The first ionisation energy of the copper (Cu) atom is 7.73 eV. Selenium (Se)'s first ionisation energy is 9.75 eV.